Simulation summary

crystal; space group; method; result; observed
Cu11V6O26; P-1; HSE06; "high-frequency dielectric constant 4.66; refractive index 2.16; Δn 0.116; sub-gap reflectivity R 0.135; clamped-ion polarisability 64.2 Å³ per formula unit"; -
MgWTe3O12; P2; HSE06; "high-frequency dielectric constant 4.14; refractive index 2.04; Δn 0.322; sub-gap reflectivity R 0.116; clamped-ion polarisability 28.2 Å³ per formula unit"; -
alpha-AgVO3; -; r2SCAN; "high-frequency dielectric constant 4.96; ionic dielectric constant ε_ion 4.24; refractive index 2.23; Δn 0.245; sub-gap reflectivity R 0.145; clamped-ion polarisability 9.80 Å³ per formula unit"; -
Mg2HgTe3; Imm2; HSEsol; "high-frequency dielectric constant 6.44; lowest zone-centre optical mode frequency 33 1/cm; max. Gamma-point phonon frequency (incl. LO/TO splitting) 280 1/cm"; -
pyrochlore Lu2Sn2O7; -; r2SCAN; "high-frequency dielectric constant 4.07; ionic dielectric constant ε_ion 16.8; refractive index 2.02; Δn 0.000; sub-gap reflectivity R 0.114; clamped-ion polarisability 16.5 Å³ per formula unit"; -
Cs2Ba3Cu2Sb2S10; C2/m; HSE06; "high-frequency dielectric constant 5.27; refractive index 2.30; Δn 0.274; sub-gap reflectivity R 0.155; clamped-ion polarisability 70.0 Å³ per formula unit"; -
FeCr2S4; C2/m; r2SCAN+U and PBEsol+U; "high-frequency dielectric constant 11.4; ionic dielectric constant ε_ion 4.70; refractive index 3.38; Δn 0.296; sub-gap reflectivity R 0.295; clamped-ion polarisability 22.7 Å³ per formula unit"; FeCr2S4 (cubic spinel, Fd-3m): electronic permittivity 11.5 (single crystal, fit to infrared reflectivity)
CoZrF6; R-3m; HSE06; "high-frequency dielectric constant 2.06; refractive index 1.44; Δn 0.004; sub-gap reflectivity R 0.032; clamped-ion polarisability 8.24 Å³ per formula unit"; -